orthorhombic GaPd8Nb2 (Immm) by r2SCAN meta-GGA => main component Vzz of the EFG tensor at Nb -5.40 ×10²¹ V/m², η of the EFG at Nb 0.54, Nb quadrupolar coupling constant CQ (absolute value) 41.8 MHz, highest Nb NQR frequency 6.81 MHz, main component Vzz of the EFG tensor at Ga 5.32 ×10²¹ V/m², η of the EFG at Ga 0.86
tetragonal PtFeTi2Sb2 (I-42d) by r2SCAN meta-GGA => ΔHf -0.7 eV/atom
orthorhombic TaAgK2S4 (0 0 1) (Fddd), outermost layer K, subsurface 2 S, from the bulk band edges by HSE06 hybrid DFT => VBM depth below vacuum 5.5 eV
monoclinic lanthanum diarsenide (P21/c), La vacancy, growth conditions most conducive to defect formation by r2SCAN+rVV10 with HSE06 band edges (remark: further charges may be stable) => formation energy for EF in the middle of the band gap 2.46 eV
interface between Au(001) and Si2N2O(110) (sinoite type) by r2SCAN+rVV10 => interlayer distance at the interface 1.99 Å
tetragonal PaBaTl2F8 (I-4m2) by HSE06 hybrid DFT => calculated min. direct gap 2.83 eV
tetragonal Ga2Hf2Mg (P4/mbm) by r2SCAN meta-GGA => imaginary part of the interband dielectric function at 3 eV 14, imaginary part of the interband dielectric function at 5 eV 9.8
tetragonal copper iron selenide (P-42m) by r2SCAN meta-GGA => mean Cu Bader volume 13.4 Å³, mean Fe Bader volume 12.8 Å³, mean Se Bader volume 28.6 Å³
tetragonal lithium metaborate, Be incorporated on the B sublattice by r2SCAN with HSE06 band edges => 300 K emission peak width (FWHM) for capture of a CBM electron by the 0 charge state 0.98 eV
L12 Pt3Ti (Pm-3m) by r2SCAN meta-GGA => bulk modulus 259 GPa
cubic PtNa2H6 (Fm-3m), native Pt interstitial by r2SCAN with HSE06 band edges => (0/−1) charge transition level above the VBM 3.99 eV, (0/−1) charge transition level below the CBM 0.62 eV, (−1/−2) charge transition level above the VBM 4.46 eV, (−1/−2) charge transition level below the CBM 0.15 eV
monoclinic VZrSi2O7 (C2), magnetic moments reversed on every other (010) plane by GGA-PBEsol => net magnetization 0.0 μB per atom
hexagonal yttrium oxysulfide (P-3m1), S vacancy by DD-RSH-CAM (remark: further charges may be stable) => (+2/+1) charge transition level above the VBM 2.60 eV, (+2/+1) charge transition level below the CBM 2.28 eV, (+1/0) charge transition level above the VBM 3.48 eV, (+1/0) charge transition level below the CBM 1.40 eV
Ni7PtSi4 (I-42m) by PET-OMat-S (machine-learned potential) => modulus of rigidity (Hill average) 48.00 GPa, Hill-averaged Young's modulus 131.3 GPa, maximum zone-centre vibrational frequency of the computational cell 431.2 cm^-1, VRH Poisson's ratio 0.368, polycrystalline longitudinal sound velocity 5.459 km/s, polycrystalline transverse sound velocity 2.496 km/s
R-3m TlBiS2(10-11) on P42/mnm SnO2(100) by r2SCAN+rVV10 => interface separation energy 0.55 J m⁻², smallest cross-interface atomic separation 2.60 Å, interfacial dipole -1.75 eV
monoclinic Ca5SrO6 (1 1 1) (C2/m), outermost layer Ca2O2, subsurface Ca2O2, from the bulk band edges by HSE06 hybrid DFT => CBM depth below vacuum -0.1 eV
monoclinic IrPTe (P21/c) by r2SCAN meta-GGA => mean vibrational wavenumber of the Ir sublattice 151 cm^-1, mean vibrational wavenumber of the P sublattice 354 cm^-1, mean vibrational wavenumber of the Te sublattice 163 cm^-1
tetragonal Ta4ScC4 (I4/m) by r2SCAN meta-GGA => unscreened free-carrier plasma energy ħω_p 4.12 eV, minimum Drude plasma frequency over polarization directions 3.13 eV, lowest plasmon excitation energy 21.54 eV, solar absorptance of an opaque sample 43 %, daylight transmittance of a 10 nm film 23 %, bandwidth of hyperbolic dispersion 0.00 eV
tetragonal NbCu2AgSe4 (P-42m), Se vacancy, growth conditions most conducive to defect formation by r2SCAN+rVV10 with HSE06 band edges (remark: further charges may be stable) => formation energy in the +1 charge state with the Fermi level at the valence band maximum 2.88 eV, formation energy in the 0 charge state with the Fermi level at the valence band maximum 3.19 eV, formation energy in the -1 charge state with the Fermi level at the valence band maximum 4.95 eV, formation energy in the -2 charge state with the Fermi level at the valence band maximum 7.36 eV
cubic Ti3Zn2O8, native Zn interstitial, growth conditions most conducive to defect formation by r2SCAN with HSE06 band edges (remark: further charges may be stable) => formation energy for EF in the middle of the band gap -2.35 eV
orthorhombic Zn2BaO3 (Immm) by HSEsol => calculated min. direct gap 3.74 eV, calculated band gap with SOC 3.19 eV, volumetric mass density 6.80 g/cc, decomposition energy (negative if stable) 24 meV per atom
B1 rubidium bromide by r2SCAN and r2SCAN+rVV10 => ion-clamped dielectric constant 2.45, phonon contribution to the static permittivity 2.08, refractive index 1.56, birefringence 0.000, normal-incidence reflectivity from ε∞ 0.048, electronic dipole polarizability 6.23 Å³ per formula unit; vs measured: electronic permittivity 2.34, refractive index 1.5528 (fcc, at 589 nm)
zabuyelite (Li2CO3) (C2/c), (001) surface by r2SCAN+rVV10 => VBM depth below vacuum 6.4 eV
monoclinic SnCu2Tl2Br6 (C2/m) by r2SCAN+rVV10 => m*_DOS (electrons) 0.52 m₀, Nc at 300 K 9.3e+18 per cm³, gap to the next-higher conduction band 0.72 eV, hole effective mass 2.0 m₀, hole density-of-states effective mass 3.0 m₀, valence band effective density of states Nv at 300 K 1.3e+20 per cm³